Simulation summary

| crystal | symmetry | case | theory | result | lab value |
|---|---|---|---|---|---|
| Ca2Cu3AuGe4 | P-4m2 | - | DFT-r2SCAN | E_f -0.38 eV/atom | - |
| TaZnTl2 | P4/mmm | - | DFT-HSE06 | D(E) averaged from about 0.2 eV below to about 0.2 eV above EF 0.494 states/eV per atom; avg. Fermi velocity vF 6.270 10⁵ m/s | - |
| cubic boron monophosphide | - | - | DFT-r2SCAN | band gap pressure coefficient -8.4 meV/GPa; calculated slope of Eg versus the natural logarithm of volume 1.43 eV; calculated direct-gap volume deformation potential aV -1.49 eV; incompressibility K 169 GPa | bulk modulus = 173 GPa |
| Co8SnGe | C2/m | - | DFT-r2SCAN | lowest optical phonon frequency at Γ (imaginary shown as negative) 72.70 1/cm | - |
| LiO8 | Cm | under 3 GPa | DFT-r2SCAN | volumetric change -7.267 % | - |
| diindium pentatelluride | C2/m | - | r2SCAN+rVV10 | conduction-band effective mass 0.35 m₀ | - |
| Ba6SeS5 | C2/m | - | r2SCAN+rVV10 shifted to the HSE06 gap | long-wavelength refractive index 2.11; high-frequency relative permittivity 4.47; real part of the complex refractive index at 589 nm 2.22; long-wavelength refractive-index anisotropy 0.000; birefringence Δn at 589 nm 0.000; Abbe number 13 | - |
| KLiNpBr5 | C2/c | - | r2SCAN+rVV10 | electron effective mass along c 34 m₀ | - |
| Ti2AuGa | P4/mmm | - | DFT-r2SCAN | Drude plasma frequency 4.26 eV; rms Fermi velocity ⟨v_F²⟩^(1/2) 4.57 ×10⁵ m/s; ρλ 13.4 ×10⁻¹⁶ Ω m²; plasma frequency along the direction where it is lowest 2.76 eV; largest principal value of ωp 4.84 eV; product of bulk resistivity and mean free path (ρ0λ) along the optimal axis 10.2 ×10⁻¹⁶ Ω m² | - |
| CaCoSnO4 | Imma | Mössbauer hyperfine parameters of 119Sn | DFT-r2SCAN | Sn isomer shift relative to CaSnO3 or SnO2 0.29 mm/s; quadrupole splitting ΔEQ of Sn 0.90 mm/s; tin electric field gradient (Vzz) -9.84 ×10²¹ V/m²; (Vxx − Vyy)/Vzz at the Sn site 0.79 | - |
| GeSbTe3 | R-3 | - | PET-OMat-S+D3(BJ) (machine-learned potential) | E_f -0.08 eV/atom | - |
| La2Ag3ZnSn4 | P-4m2 | - | DFT-r2SCAN | Bader volume averaged over La sites 25.1 Å^3; Bader volume averaged over Ag sites 22.8 Å^3; Bader volume averaged over Zn sites 18.1 Å^3; Bader volume averaged over Sn sites 26.7 Å^3 | - |
| rubidium lead triiodide | R-3c | - | DFT-HSE06 | average volume per atom 48.5 Å3/atom | - |
| RuNbO4 | I41md | (100) surface | DFT-r2SCAN | work function φ 5.87 eV | - |
| Eu3Sb4S9 | Pnma | - | r2SCAN0 | average volume per atom 24.8 Å3/atom | volume = 24.77 Å³/atom (diffraction) |
| BaCl2(001)/SrTiO3(100) | - | - | r2SCAN+rVV10 | work of separation 0.78 J/m^2; minimum distance across the interface d_min 2.45 Å; interface dipole Δ -0.21 eV | - |
| Mn2TeS6 | C2/m | at a temperature of 600 K | r2SCAN+rVV10 | median phonon MFP for thermal transport 24 nm; κ-weighted median phonon speed 3.1 km s⁻¹; median heat-carrier lifetime 7.3 ps | - |
| La4S7 | I-42m | - | DFT-r2SCAN | average volume per atom 24.5 Å3/atom | - |
| Cs2CrPu2S6 | C2/m | - | r2SCAN+rVV10 | magnetic polarization J 0.44 T; P(EF) 100 % | - |
| HfSSe | P63mc | - | r2SCAN+rVV10 | incompressibility 37 GPa | - |
| K3Ca2NpO6 | C2/m | - | r2SCAN+U | average volume per atom 16.0 Å3/atom | - |
| Rb2AuH | Cmcm | - | r2SCAN+rVV10 | electron effective mass for density of states calculations 1.0 m₀; effective density of states for electrons at T = 300 K 2.7e+19 per cm³; energy separation between the two lowest conduction bands 1.23 eV; hole effective mass mp* 0.81 m₀; effective hole mass for density of states calculations 1.4 m₀; valence band effective density of states Nv at 300 K 4.1e+19 per cm³ | - |
| Ge3C | C2/m | - | DFT-r2SCAN | ρ_calc 5.637 g/cm^3; mean NN distance 2.023 Å; a 12.14 Å; unit-cell parameter b 3.592 Å; unit-cell edge length c 6.304 Å; conventional unit cell angle β 99.85 degrees | - |
| Au(SeO3)Cl | P-1 | N on O's site, site 2i at 0.09 0.0 0.68, in equilibrium with the phases into which the crystal would decompose | r2SCAN+rVV10 with HSE06 band edges | formation energy for EF in the middle of the band gap 4.01 eV | - |